- LiCoSi2O6 (R3): SOGGA (remark: doubtful) mh* (harmonic average over directions) 4.677 m_e
- KNaGdTaO5 (P4/nmm, tetragonal), at a temperature of 300 K: r2SCAN lattice thermal conductivity along the a axis 2.9 W/mK, κL,b 2.9 W/mK, lattice part of the thermal conductivity along c 1.8 W/mK
- YRh6H12 (R-3, rhombohedral): r2SCAN ΔHf -0.19 eV/atom
- F-43m YPtSb(100) on P4/nmm ThOTe(001): r²SCAN+rVV10 ideal work of separation 0.832 J/m², d_min (film–substrate) 2.68 Å, interface dipole potential -0.330 eV
- Ti6Sn2N (P-3m1, trigonal): r2SCAN computed SOC-corrected band gap 0.00 eV
- 21H-SiC (P3m1): r2SCAN CBM effective mass 0.49 m_e [observed: SiC (phase not stated): electron mass = 0.6 m_e]
- C13H14N2O3S (P-1): r²SCAN+rVV10 ΔHf -0.22 eV/atom
- HfZrAl (P6_3/mmc, hexagonal): r2SCAN nearest-neighbour Hf–Al distance 2.80 Å, dNN(Zr–Zr) 2.96 Å
- HgBeO2 (Cccm, orthorhombic): r²SCAN+rVV10 ΔHf -1.51 eV/atom
- FeIr2 (P-3m1): r2SCAN average Bader volume of Fe 10.1 Å³, average Bader volume of Ir 15.4 Å³
- Y2Rh5Zn5 (Pmmm, orthorhombic): r2SCAN absorption cross section per unit volume of a small sphere in water from 400 to 700 nm 20 μm²/μm³, absorption cross section per unit volume of a small sphere in water from 700 to 1350 nm 4.4 μm²/μm³
- Zr6AgAs2 (P-62m): r2SCAN imaginary part of the interband dielectric function at 3 eV 13, imaginary part of the interband dielectric function at 5 eV 11
- Cu2PdGe (Fmmm, orthorhombic): r2SCAN real part of the relative permittivity at 633 nm -9.4, imaginary permittivity ε″ at 633 nm 14
- glassy Si0.5Al0.25Ba0.25O1.63: r²SCAN+rVV10 (remark: a learned potential made the glass) density 3.417 g/cm^3, elastic modulus (E) 62.485 GPa, average cation coordination number 4.926, average bond distance 2.116 Å, energy of formation from the elements -3.160 eV/atom
- Ca2Rh5InAs2 (P4/mbm, tetragonal): r2SCAN Drude plasma frequency 3.18 eV, rms Fermi velocity ⟨v_F²⟩^(1/2) 4.63 ×10⁵ m/s, figure of merit ρ0λ 23.8 ×10⁻¹⁶ Ω m², lowest free-carrier plasma energy 1.78 eV, maximum plasma frequency 4.91 eV, ρ0λ along the best axis 10.6 ×10⁻¹⁶ Ω m²
- Ba2Hg6ZrTi7O24 (R3, rhombohedral): r²SCANh computed SOC-corrected band gap 3.37 eV, density 7.89 g/cm^3, energy above the convex hull of competing phases 73 meV/atom
- barysilite (Pb8MnSi6O21), at a temperature of 300 K: r²SCAN+U phonon frequency below which 50% of the heat is carried 29 cm⁻¹, phonon frequency below which 90% of the heat is carried 309 cm⁻¹
- Pd2InF8 (C2/m): r²SCAN+rVV10 density of states at the Fermi energy 0.11 per eV per atom
- Ca2Rh2Hg (Immm): r2SCAN computed band gap 0.00 eV
- AcUHfS6 (P-31c, trigonal): r²SCAN+rVV10 occupation n_5d per Hf atom 2.5, occupation n_3p per S atom 4.5, normalized first moment of the occupied S 3p projected density of states about the VBM -2.16 eV
- interface of Al0.375Ga0.625As with AlAs0.9375P0.0625, (110) orientation, at the in-plane lattice constant of AlAs0.75P0.25: HSE06 with spin–orbit coupling conduction band offset (AlAs0.9375P0.0625 relative to Al0.375Ga0.625As) -0.343 eV, valence band offset (Al0.375Ga0.625As relative to AlAs0.9375P0.0625) 0.402 eV, computed bandgap of Al0.375Ga0.625As 1.854 eV, computed bandgap of AlAs0.9375P0.0625 1.913 eV
- Fe5O7F3 (Pmn2_1, orthorhombic): r²SCAN+U net spin moment 0.00 μB/atom
- Sr8GaAl2 (C2/m, monoclinic): r2SCAN C46 0.8 GPa
- Sb2Se2Te (R-3m, rhombohedral), As on the Sb site, 1 of 14 replaced: rVV10 substitution energy 0.39 eV
- InGaPAs (P3m1, trigonal), (10-10) biaxial strain, ε = -0.8%: PBEsol cell volume per atom 23.8 Å³ per atom
- BL TiTeSe4: r²SCAN+rVV10 interfacial normal stiffness 52.2 GPa/nm, interlayer shear stiffness 16.7 GPa/nm, spacing between the closest atomic planes of the two layers 2.939 Å
- Sc4GeSe3 (I4/mmm): r2SCAN mean phonon frequency ⟨ω⟩ for Sc atoms 184 cm⁻¹, mean phonon frequency ⟨ω⟩ for Ge atoms 179 cm⁻¹, mean phonon frequency ⟨ω⟩ for Se atoms 155 cm⁻¹
- RaB2SnO6 (R-3, rhombohedral), Zr on the Sn site, 1 of 7 replaced: M06-SX computed largest spacing between adjacent energy levels near the Fermi level 6.167 eV, computed electronic gap between occupied and empty levels 6.167 eV
- Mg(HSeO3)2 (P2_1/c, monoclinic): r2SCAN CBM effective mass 2.00 m_e
- cubic Sr2NiWO6 (Fm-3m): HSE06 computed smallest direct gap 4.51 eV, computed SOC-corrected band gap 4.43 eV [observed: Sr2NiWO6 (I4/m): optical gap = 3.17 eV (from a Tauc plot for direct transitions, at room temperature, by diffuse reflectance, on a powder), band gap = 3.17 eV (powder, diffuse reflectance)]
- Zr3VS3Se5 (P3m1, trigonal): GAM net spin moment 0.10 μB/atom
- Ag2GaAlSe4 (I-4, tetragonal): r²SCAN+rVV10 and r²SCAN longitudinal e_max 0.29 C m⁻², abs(dh) 0.0 pC/N, largest squared electromechanical coupling coefficient for thickness vibration 1.1 %, maximum effective transverse piezoelectric coefficient e31,f 0.39 C m⁻²